When CsInGa2Cl8 in P-3 is calculated with r²SCAN+rVV10, the energy above the convex hull is 21 meV atom⁻¹, the energy of cohesion is 3.22 eV atom⁻¹ and the density is 2.99 g/cc. We ran SevenNet-0 (machine-learned potential) on V3FeMn2Ge2N2 in Fmm2 (remark: doubtful) and found that its ΔH_mix relative to Fe2MnGeN (I4/mcm) and V2MnGeN (I4/mcm) is 1.152 meV atom⁻¹. We ran r²SCAN+rVV10 on AlP(110) covered by LaTaO4(100) and found that its work of interfacial separation is 1.53 J/m^2, its shortest nearest-neighbor distance across the interface is 1.83 Å and its interface dipole Δ is -2.70 eV. When C7H6BFO2 in P-1 is calculated with r²SCAN+rVV10, the effective mass of electrons along the crystallographic b axis is 1.4 m₀, the electron mass in a direction 5° away from the perpendicular to the b–c plane is 5.1 m₀ and the electron effective mass perpendicular to the ab plane is 41 m₀. We ran r2SCAN meta-GGA on Y6Mg5Bi in Immm and found that its Fermi-level density of states g(E_F) in the presence of SOC is 0.69 per eV per atom. We ran r²SCAN with HSE06 band edges on interstitial H in KH3Se2O8 in P21/c (in equilibrium with the phases into which the crystal would decompose) and found that its defect formation energy at the valence band maximum (q = +1) is -1.78 eV, its defect formation energy at the valence band maximum (q = 0) is 0.69 eV and its defect formation energy at the valence band maximum (q = -1) is 3.63 eV. We ran HSE06 hybrid DFT on Na2AgMnCl5 in Cmc21 and found that its calculated band-gap energy is 4.29 eV. We ran r2SCAN meta-GGA on Sr2Cu2Sn3 in Cmcm and found that its E_f is -0.41 eV atom⁻¹. We ran r2SCAN meta-GGA on BaTiAs2O8 in P-3 (remark: doubtful) and found that its CBM effective mass is 2.61 m₀. We ran optB88-vdW on the Mo2Ru5(10-11) surface in R-3m (9.3 Å thick film) and found that its DOS within ~0.2 eV of E_F is 1.293 states/eV per atom. When As4Te3SeCl4 in P1 is calculated with r²SCAN+D3(BJ), the E_f is -0.38 eV atom⁻¹. We ran r²SCAN+rVV10 on BiTeI in P3m1 and found that its E_f is -0.41 eV atom⁻¹. In the lab, it shows a formation enthalpy of -82.58 kJ/mol (298 K, EMF data of Aliev and Babanly 2008). We ran r²SCAN+rVV10 on AgHg2InS4 in Cm and found that its average QTAIM atomic volume of Ag is 22.4 Å³, its average QTAIM atomic volume of Hg is 24.9 Å³, its average QTAIM atomic volume of In is 19.4 Å³ and its average QTAIM atomic volume of S is 26.9 Å³. When LaHgGa in P63/mmc is calculated with r²SCAN+D3(BJ), the DOS within ~0.2 eV of E_F is 0.622 states/eV per atom. We ran r2SCAN meta-GGA on MnFePd3 in C2/m and found that its total magnetic moment per atom is 0.00 Bohr magnetons per atom. When P2/c GdTaO4(001) on Pnma CaZrO3(100) is calculated with r²SCAN+rVV10 with HSE06 band edges (remark: 4f levels left out), the valence-band offset (GdTaO4 minus CaZrO3) is -0.264 eV and the conduction-band offset (GdTaO4 minus CaZrO3) is -0.294 eV.